First-principles data

Co2ClF3 in C2/m, monoclinic by HSE06 hybrid DFT -> maximum absolute site-projected moment within Co spheres 2.64 Bohr magnetons
CoNi3Si8 in Cmmm, +1.5% biaxial strain in the (010) plane by GFN1-xTB (tight binding) -> mean atomic volume 14.6 Å^3/atom
SrAu2GeSe4 in I222 by r2SCAN+rVV10 -> B/G ratio 3.33, longitudinal sound velocity 2.60 km/s, shear wave velocity 1.20 km/s, mean acoustic wave velocity 1.35 km/s, θ_Debye 135 K, theoretical minimum κL 0.31 W m⁻¹ K⁻¹
Nb8Co2PdSb4 in I-42m, tetragonal by r2SCAN meta-GGA -> principal component of the electric field gradient at the niobium site 6.46 ×10²¹ V/m², EFG asymmetry (Nb) 0.68, unsigned quadrupole coupling constant (QCC) of Nb 50.0 MHz, highest NQR transition frequency for Nb 8.01 MHz, principal component of the electric field gradient at the cobalt site 0.88 ×10²¹ V/m², EFG asymmetry (Co) 0.72
zinc-blende CdTe by r2SCAN+rVV10 -> CBM effective mass 0.10 mₑ [experiment: electron mass = 0.096 m_e (cubic)]
C8H5NO2 in P-1, triclinic by r2SCAN+rVV10 -> N 2p electron count per atom (filled states) 3.5, mean energy of the filled nitrogen 2p states measured from the valence band edge -3.10 eV
Cd4SeS3 in R3m, rhombohedral, point defect V_Se, Δμ at the growth limit of lowest defect ΔHf by r2SCAN+rVV10 with HSE06 band edges (remark: further charges may be stable) -> E_f(q = +2, EF = E_VBM) -0.40 eV, E_f(q = +1, EF = E_VBM) 0.76 eV, E_f(q = 0, EF = E_VBM) 0.94 eV
monoclinic InSe, point defect H_i by HSE06 hybrid DFT -> (+1/−1) defect level above the top of the valence band 1.10 eV, (+1/−1) defect level below the bottom of the conduction band 0.47 eV
Cu2BeGeTe4 in I-4 by r2SCAN meta-GGA -> lattice thermal conductivity along the most conductive direction at 300 K (BTE, r2SCAN) 11.91 W m⁻¹ K⁻¹
Cu2ZrSeS2 in C2/m, monoclinic by DD-RSH-CAM with spin-orbit coupling -> theoretical band gap 1.48 eV
Ta4Mn3Ru in Pmmm, orthorhombic by r2SCAN meta-GGA -> CIE L* 81, CIELAB red-green coordinate a* -1, b* -1, chroma C* 2
CuCoGeS4 in Imma, orthorhombic by r2SCAN meta-GGA -> b-axis electron effective mass 0.40 mₑ, effective mass of electrons along the crystallographic c axis 0.42 mₑ, a-axis electron effective mass 0.62 mₑ
SrCuSeF in P4/nmm, tetragonal by PBE0 -> theoretical band gap 3.20 eV [experiment: SrCuSeF (P4/nmm): band gap = 2.8 eV (film, UV-vis-NIR optical transmission)]
WTeSe in P-6m2, hexagonal, temp. 300 K by r2SCAN+rVV10 -> v_median of heat carriers along the axis of largest κ 1.9 km/s, median τ of heat-carrying phonons along the κ_max direction 41 ps
Sr3Pd3In in Cmcm, orthorhombic by r2SCAN meta-GGA -> Sr-4d N(EF) per eV per Sr atom 0.43, Pd-4d N(EF) per eV per Pd atom 0.23, In-5s N(EF) per eV per In atom 0.056, In-5p N(EF) per eV per In atom 0.93
Al2Te3 in Cmc2_1, orthorhombic by r2SCAN meta-GGA -> modulus of elasticity in shear 18 GPa, elastic modulus 44 GPa
Ti3Mo5 in P4/mmm, tetragonal by OFR2 -> N(E) within ~0.2 eV of EF 1.119 states/eV per atom
ScNi4Sn in F-43m, cubic by r2SCAN meta-GGA -> resistivity temperature coefficient α at 300 K 0.36 % per K, electrical resistivity at 77 K 9.2 uOhm cm, 300 K resistivity of a 8 nm line along the most conductive of the three axes 66 uOhm cm, current-weighted average electron MFP ⟨ℓ⟩ at 300 K 3.2 nm, Drude lifetime τD at T = 300 K 11 fs, κe (Wiedemann–Franz, 300 K) 14 W m⁻¹ K⁻¹
Mg2SnBi in P4/mmm by r2SCAN+rVV10 (remark: metallic, and in good metals electrons carry most of the heat) -> B/G ratio 6.00, longitudinal sound velocity 3.12 km/s, shear wave velocity 1.15 km/s, mean acoustic wave velocity 1.31 km/s, θ_Debye 134 K, theoretical minimum κL 0.36 W m⁻¹ K⁻¹
Na2TiF6 in P321, trigonal by r2SCAN meta-GGA -> phonon free energy at 50 K 51 meV atom⁻¹, phonon free energy at 100 K 48 meV atom⁻¹, phonon free energy at 200 K 35 meV atom⁻¹, phonon free energy at 298 K 13 meV atom⁻¹, phonon free energy at 600 K -95 meV atom⁻¹, phonon free energy at 1000 K -294 meV atom⁻¹
Nb2PtS4Se2 in P3m1, trigonal by rev-vdW-DF2 -> N(E) within ~0.2 eV of EF 0.509 states/eV per atom
trigonal TiS2 (0001)/cubic CsH (111) heterointerface by r2SCAN+rVV10 with HSE06 band edges -> valence-band offset (film minus the substrate) -0.02 eV, conduction-band offset (film minus the substrate) -2.63 eV
CsPuCl4 in P21/c by r2SCAN+U -> μ_0M_s 0.28 T
eta-Mn3N2, (001) biaxial strain, ε = +3% by r2SCAN meta-GGA (remark: doubtful: two programs disagree under PBEsol) -> length of lattice vector c 11.96 Å, strain perpendicular to the (001) plane -0.813 % [experiment: unstrained Mn3N2 (I4/mmm): c = 12.104 Å (11 K, neutron powder diffraction)]
CuP2 in P2_1/c, monoclinic by r2SCAN with independent particles and HSE06's gap, at long wavelengths -> long-wavelength birefringence in the independent-particle approximation 0.125, n(0) (IPA) 3.63
I4/mmm Bi2O2Te(103) on F-43m TiNiSn(110) by r2SCAN+rVV10 with HSE06 band edges -> valence-band offset (film minus the substrate) 0.01 eV
Ca3Ga4Ge4 in C2/m, monoclinic by r2SCAN meta-GGA -> volume-normalised absorption cross-section of a small spherical particle in water over 400–700 nm 11 μm²/μm³, volume-normalised absorption cross-section of a small spherical particle in water over 700–1350 nm 4.9 μm²/μm³
Rb2MoO2F4 in Ama2, self-trapped hole by r2SCAN meta-GGA -> trapping energy E_trap 1.18 eV, level position above the VBM 3.14 eV, lattice deformation energy 1.96 eV, migration barrier 0.45 eV
Li8N2Se in I4_1md, tetragonal, point defect S_N by HSE06 hybrid DFT -> (+1/0) defect level above the top of the valence band 2.99 eV, (+1/0) defect level below the bottom of the conduction band 0.01 eV
BaMn2As2 in I4/mmm, on the r2SCAN structure by CAM-B3LYP -> theoretical band gap 3.56 eV [experiment: band gap = 0.86 eV (single crystal, infrared transmission)]
hcp Nb in P6_3/mmc, hexagonal by DFT (PBEsol) -> mean atomic volume 18.0 Å^3/atom [experiment: Nb (Im-3m): volume = 17.98 Å³/atom (diffraction)]
Ba2La2CoW2O12 in R-3m, rhombohedral by r2SCAN+U -> conduction-band density-of-states effective mass 1.5 mₑ, effective conduction band density of states (300 K) 4.6e+19 per cm³, CB1–CB2 separation within the CBM spin channel 0.19 eV, ΔE from CBM to opposite-spin CBM 0.14 eV, valence-band hole effective mass 3.6 mₑ, mdh* 6.2 mₑ